Calculated properties

Calculations on hexagonal ordered Si0.5Sn0.5 [P6_3mc, no. 186] with GFN1-xTB (tight binding) yield a volume of 27.5 Å^3/atom.
With r2SCAN+rVV10, we obtain for PbInF7 [P21] a volume of 13.6 Å^3/atom.
Calculations on rhombohedral calcium cyanamide (CaCN2) [R-3m, no. 166] with optB88-vdW yield a volume of 14.5 Å^3/atom. As measured, it has a volume of 14.54 Å³/atom (diffraction).
Calculations on hexagonal beryllium imide (BeNH) [P6/m, no. 175] with r2SCAN+rVV10 yield a volume of 6.9 Å^3/atom.
Calculations on cubic NiBi2 [Fm-3m, no. 225] with r2SCAN+rVV10 yield a volume of 23.8 Å^3/atom.
Calculations on rhombohedral ZrVWC2 [R3m, no. 160] with PBEsol yield a volume of 12.0 Å^3/atom.
Calculations on monoclinic S4I [P2/c, no. 13] with r2SCAN+D4 yield a volume of 30.8 Å^3/atom.
Calculations on cubic barium fluoride [Fm-3m, no. 225] (+1.5% [110] uniaxial strain) with LDA yield a volume of 18.5 Å^3/atom. In experiments on unstrained BaF2 (Fm-3m), the volume is 19.86 Å³/atom (diffraction).